{"compound": "BaRu2Ga9", "space_group": "P6/mmm", "method": "DFT (r2SCAN)", "interband ε2 (0.5 eV)": 33, "interband ε2 (0.75 eV)": 16, "interband ε2 (1 eV)": 19, "interband ε2 (1.25 eV)": 16, "interband ε2 (1.5 eV)": 22, "interband ε2 (2 eV)": 27}
{"compound": "Sc3GaAl3Ge2", "space_group": "P-62m", "method": "DFT (PBEsol)", "remark": "without LO-TO splitting", "highest zone-center phonon frequency [cm⁻¹]": 303}
{"compound": "rubidium beryllium scandium selenide (RbBeScSe3)", "space_group": "Cmcm, No. 63", "method": "r2SCAN+rVV10", "nearest neighbours (Be–Se) [Å]": 2.22, "nearest neighbours (Sc–Se) [Å]": 2.69, "nearest neighbours (Rb–Se) [Å]": 3.41}
{"compound": "wurtzite-derived MgGeN2", "system": "conduction electrons", "method": "r2SCAN + SOC", "Seebeck coefficient at 600 K (doping 1e+18 per cm³) [μV/K]": -412, "Seebeck coefficient at 600 K (doping 1e+19 per cm³) [μV/K]": -221, "Seebeck coefficient at 600 K (doping 1e+20 per cm³) [μV/K]": -75}
{"compound": "MnNi4Pt5", "space_group": "Pmmm", "method": "DFT (r2SCAN)", "states at the Fermi level per eV per atom of its element (Mn 3d)": 0.33, "states at the Fermi level per eV per atom of its element (Ni 3d)": 1.26, "states at the Fermi level per eV per atom of its element (Pt 5d)": 0.54}
{"compound": "Co2TiGa", "space_group": "Fm-3m", "method": "DFT (r2SCAN)", "net magnetic moment [μB per atom]": 0.00, "experiment": "saturation moment per atom = 0.188 μB (at 4.2 or 5 K)"}
{"compound": "Hf4ZrS6Se4", "space_group": "P3m1, No. 156", "method": "PET-OMat-S+D3(BJ) (machine-learned potential)", "lowest optical phonon at the zone centre (negative if imaginary) [cm⁻¹]": 15.43}
{"compound": "Ba2MgC6O6N6", "space_group": "R-3, No. 148", "system": "F_O center, μ_i fixed by the host's decomposition phases", "method": "r2SCAN with HSE06 band edges", "remark": "further charges may be stable", "formation energy with Fermi level in mid gap [eV]": 2.34}
{"compound": "uranium ruthenium phosphide (URu6P4)", "space_group": "P-6m2, No. 187", "method": "DFT (r2SCAN)", "calculated band gap with spin-orbit coupling [eV]": 0.00}
{"compound": "skutterudite NiAs3", "method": "DFT (r2SCAN)", "bulk modulus [GPa]": 104}
{"compound": "nickel chromium sulfide (NiCr2S4)", "space_group": "Fd-3m, No. 227", "method": "DFT (r2SCAN)", "colour CIELAB (L*)": 63, "colour CIELAB (a*)": -3, "colour CIELAB (b*)": -1, "colour CIELAB (C*)": 3}
{"compound": "Mo-Rh-Pt compound MoRh2Pt", "space_group": "Amm2, No. 38", "method": "DFT (r2SCAN)", "absorption of a small sphere in water (400 to 700 nm) [μm²/μm³]": 5.7, "absorption of a small sphere in water (700 to 1350 nm) [μm²/μm³]": 2.5}
{"compound": "C16H12O2S", "space_group": "P-1, No. 2", "method": "r2SCAN+rVV10", "electrons per atom (filled shells, S 3p)": 1.6, "band centre from the valence band top (filled shells, S 3p) [eV]": -7.15}
{"compound": "LiI", "space_group": "Fm-3m", "method": "RPBE", "isotropic shear modulus [GPa]": 9.92, "isotropic Young's modulus [GPa]": 24.9, "isotropic Poisson's ratio": 0.253, "elastic constant C11 [GPa]": 25.3, "elastic constant C12 [GPa]": 12.5, "elastic constant C13 [GPa]": 12.5, "experiment": "shear modulus = 10.89 GPa (NaCl structure, polycrystal, 298 K, Voigt-Reuss-Hill average of single-crystal constants, from single-crystal elastic constants), Young's modulus = 27.45 GPa (NaCl structure, polycrystal, 298 K, Voigt-Reuss-Hill average of single-crystal constants, from single-crystal elastic constants), Poisson's ratio = 0.262 (NaCl structure, polycrystal, 298 K, Voigt-Reuss-Hill average of single-crystal constants, from single-crystal elastic constants), C11 = 29.07 GPa (NaCl structure, single crystal, 298 K, adiabatic, ultrasonic), C12 = 14.3 GPa (an adiabatic constant, at room temperature)"}
{"compound": "Fd-3m PrMg2(110) on R-3c AlF3(11-20)", "method": "r2SCAN+rVV10", "shortest distance across [Å]": 1.98, "interface dipole [eV]": -2.02}
{"compound": "barium titanium oxide (BaTi4O9)", "space_group": "Pmmn, No. 59", "system": "Nb_Ti center, 4e site (0.25, 0.54, 0.69)", "method": "DD-RSH-CAM", "transition level above valence band (+1/0) [eV]": 4.21, "transition level above valence band (0/-1) [eV]": 5.37}
{"compound": "LaAgOS", "space_group": "P4bm, No. 100", "method": "DFT (r2SCAN)", "mean phonon frequency (Ag) [cm-1]": 77, "mean phonon frequency (La) [cm-1]": 134, "mean phonon frequency (O) [cm-1]": 375, "mean phonon frequency (S) [cm-1]": 196}
{"compound": "L10 PtHg", "system": "(1 0 0) facet", "method": "DFT (r2SCAN)", "work function [eV]": 4.40}
{"compound": "calcium aluminum arsenide (Ca3AlAs3)", "space_group": "Pnma, No. 62", "system": "(1 0 0) facet", "method": "DFT (r2SCAN)", "adsorption energy of whole CH4 in r2SCAN [eV]": -0.17}
{"compound": "titanium ruthenium silicide (Ti2RuSi2)", "space_group": "C2/m, No. 12", "method": "LAK", "remark": "doubtful: the average over energy may be far from the value at the Fermi level itself, and can even change the other way", "density of states within about 0.4 eV of the Fermi level [states/eV per atom]": 0.639}
{"compound": "Cr2Se2IBr", "space_group": "Pmm2, No. 25", "method": "r2SCAN+rVV10 shifted to the HSE06 gap", "calculated onset above band gap [eV]": 0.09, "onset of direct absorption at 10 per μm [eV]": 1.25, "efficiency of an ideal solar cell 0.5 μm thick by direct absorption [%]": 28.0}
{"compound": "nickel vanadium oxide (NiV2O6)", "space_group": "C2/c, No. 15", "method": "r2SCAN+U", "shear modulus [GPa]": 36.0, "Young's modulus [GPa]": 92.5, "Poisson ratio": 0.28, "density [g/cm³]": 3.61, "hydrostatic bulk modulus [GPa]": 70.3, "universal anisotropy index": 0.32}
{"compound": "ordered Hg0.5Zn0.5Se", "space_group": "I-42d, No. 122", "method": "DFT (r2SCAN)", "volume [Å³ per atom]": 25.8}
{"compound": "LaSiBO5", "space_group": "P31, No. 144", "system": "hole-type charge carriers", "method": "r2SCAN + SOC", "Seebeck coefficient at 900 K (doping 1e+18 per cm³) [μV/K]": 755, "Seebeck coefficient at 900 K (doping 1e+19 per cm³) [μV/K]": 556, "Seebeck coefficient at 900 K (doping 1e+20 per cm³) [μV/K]": 357, "Seebeck coefficient at 900 K (doping 1e+21 per cm³) [μV/K]": 147}
{"compound": "cesium calcium manganese bromide (CsCaMnBr5)", "space_group": "C2/c, No. 15", "method": "r2SCAN + SOC", "magnetic anisotropy constant [MJ/m³]": 0.022, "magnetic anisotropy energy [meV per magnetic atom]": 0.040}
{"compound": "Rb2PdI2Br4", "space_group": "I4/mmm, No. 139", "method": "HSE06 + SOC", "undoped conductivity over relaxation time (a, 600 K) [×10¹⁸ per Ω m s]": 0.00047, "undoped conductivity over relaxation time (a, 900 K) [×10¹⁸ per Ω m s]": 0.013, "undoped conductivity over relaxation time (c, 600 K) [×10¹⁸ per Ω m s]": 0.0057, "undoped conductivity over relaxation time (c, 900 K) [×10¹⁸ per Ω m s]": 0.19}
{"compound": "FeB-type MnB", "method": "DFT (r2SCAN)", "field gradient Vzz (Mn) [×10²¹ V/m²]": 0.98, "field gradient's asymmetry (Mn)": 0.29, "quadrupole coupling size (Mn) [MHz]": 7.85, "highest NQR line (Mn) [MHz]": 2.32, "field gradient Vzz (B) [×10²¹ V/m²]": -0.15, "field gradient's asymmetry (B)": 0.93}
{"compound": "C15H11NO2S", "space_group": "P-1, No. 2", "method": "r2SCAN+rVV10", "field gradient Vzz (N) [×10²¹ V/m²]": -7.86, "field gradient's asymmetry (N)": 0.44, "quadrupole coupling size (N) [MHz]": 3.89, "highest NQR line (N) [MHz]": 3.34, "field gradient Vzz (S) [×10²¹ V/m²]": -34.2, "field gradient's asymmetry (S)": 0.79}
{"compound": "strontium gold germanide (Sr2Au6Ge3)", "space_group": "P-62m, No. 189", "method": "DFT (r2SCAN)", "interband ε2 (3 eV)": 10, "interband ε2 (5 eV)": 5.1}
{"compound": "SrCaMg4Pt2", "space_group": "Amm2", "method": "DFT (r2SCAN)", "states at the Fermi level per eV per atom of its element (Sr 4d)": 0.85, "states at the Fermi level per eV per atom of its element (Ca 3d)": 0.56, "states at the Fermi level per eV per atom of its element (Pt 5d)": 0.16}
{"compound": "francium iron chloride (Fr3Fe2Cl9)", "space_group": "P63/mmc, No. 194", "method": "r2SCAN+U+rVV10", "rms displacement along one axis at 298 K (Fr) [Å]": 0.154, "rms displacement along one axis at 298 K (Fe) [Å]": 0.139, "rms displacement along one axis at 298 K (Cl) [Å]": 0.151}
{"compound": "Sr-Mg-Ir compound SrMg2Ir2", "space_group": "I4/mmm, No. 139", "method": "DFT (r2SCAN)", "interband ε2 (0.5 eV)": 40, "interband ε2 (0.75 eV)": 38, "interband ε2 (1 eV)": 27, "interband ε2 (1.25 eV)": 20, "interband ε2 (1.5 eV)": 17, "interband ε2 (2 eV)": 26}